Computed values

* Sr2PtPd3Ga4 (P-4m2, no. 115): r²SCAN calculated electronic band gap 0.0 eV
* MgHf2Pt2 (P4/mbm, no. 127): r²SCAN calculated electronic band gap 0.0 eV
* PtN2O2 (R-3m, no. 166), -1.2% uniaxial strain parallel to [1-100]: HSE06+D3(BJ) calculated electronic band gap 3.3 eV
* Fe4Pt4Ni (I4/mmm), (100) surface, 4.0 Å film: PBEsol+DMFT calculated electronic band gap 0.0 eV
* zinc blende MgTe, +0.8% uniaxial strain parallel to [001]: mBJ calculated electronic band gap 3.5 eV [lab value: unstrained MgTe (F-43m): band gap 3.67 eV (2 K)]
* KZnP (P-6m2): HSE06 calculated electronic band gap 1.5 eV
* Li5PSe (P4/mmm), on the lattice of Li5PS: MS2 calculated electronic band gap 1.8 eV
* Na3Cd2SbO6 (C2/m, no. 12): HSE06 calculated electronic band gap 3.1 eV
* RbAgYF5 (C2/c, no. 15): HSE06 calculated electronic band gap 4.8 eV
* LaNi2Au3Sb4 (R-3m, no. 166): r2SCAN+rVV10 calculated electronic band gap 0.0 eV
* KInSe2 (P-3m1, no. 164), same cell size and shape as KScSe2: HSE06 calculated electronic band gap 2.2 eV [lab value: KInSe2 (C2/c): optical gap 2.71 eV (at an unstated temperature, from a Tauc plot of absorption, on a film)]
* C18H10F12I2N2 (P-1, no. 2): HSE06 calculated electronic band gap 3.5 eV
* Ca4La3YZn4 (Cm): HISS+SOC calculated electronic band gap 0.0 eV
* Ba4PoSe3 (Pmmm, no. 47): HSE06 calculated electronic band gap 2.3 eV
* Cr3TiTe8 (R-3m, no. 166): r2SCAN+rVV10 calculated electronic band gap 0.0 eV
* Ag2CdGeTe4 (I-4, no. 82): PBEsol calculated electronic band gap 0.0 eV
* Hg2ZnTe3 (Immm): HSE06 calculated electronic band gap 0.0 eV
* Na2VSiO4(CO3) (P21/m): r2SCAN+U calculated electronic band gap 1.2 eV
* C5H15NO7P2 (P-1, no. 2): HSE06 calculated electronic band gap 7.8 eV
* RuO2F (Pnna, no. 52): HSE06 calculated electronic band gap 2.4 eV
* PbSnCl6 (R-3, no. 148): HSE06 calculated electronic band gap 3.5 eV
* SrPbHg2O2S2 (P3m1, no. 156): HSE03 calculated electronic band gap 1.9 eV
* CuTeSe4 (P2/c): HSE06 calculated electronic band gap 0.0 eV
* Ti2WRu (Fm-3m, no. 225): r²SCAN calculated electronic band gap 0.0 eV
* AcIrH4 (C2/c, no. 15): r²SCAN calculated electronic band gap 1.8 eV
* HfNi3P2 (C2/m): r²SCAN calculated electronic band gap 0.0 eV
* NaH3Se2O6 (P2_1/c, no. 14): r²SCAN calculated electronic band gap 4.8 eV [lab value: optical gap 4.95 eV (α, single crystal, 293 K, optical absorption edge)]
* LaYBi (Fmmm, no. 69): LDA+U+SOC calculated electronic band gap 0.0 eV
* LaRh2Al2 (P4/nmm, no. 129): r²SCAN calculated electronic band gap 0.0 eV
* CaPdSn4 (Cmmm, no. 65): r²SCAN calculated electronic band gap 0.0 eV
* chalcopyrite GaAlAs2: GW (G0W0@r2SCAN) calculated electronic band gap 2.3 eV
* Ga2Se3 (I4_1md, no. 109): HSE06 calculated electronic band gap 2.8 eV [lab value: Ga2Se3 (β, Cc): band gap 2.04 eV (77 K, indirect, electroabsorption)]